First-principles data

tetragonal CaNi4Ge2 (P42/mnm) was studied in DFT (r2SCAN), where its energy above hull equals 15 meV/atom, its cohesive energy equals 4.46 eV/atom, its states at Fermi level equals 0.61 per eV per atom, its unenhanced Sommerfeld coefficient equals 10.01 mJ/(mol K²) and its density equals 7.15 g/cm³. Within DFT (r2SCAN), hexagonal URhAl (P-62m) is found to have an energy above hull of 85 meV/atom, a cohesive energy of 5.53 eV/atom, a states at Fermi level of 0.77 per eV per atom, an unenhanced Sommerfeld coefficient of 5.46 mJ/(mol K²), a density of 10.78 g/cm³ and a formation energy with spin-orbit coupling of -0.724 eV/atom. Experimentally, it has a Sommerfeld coefficient of 60 mJ/(mol K²).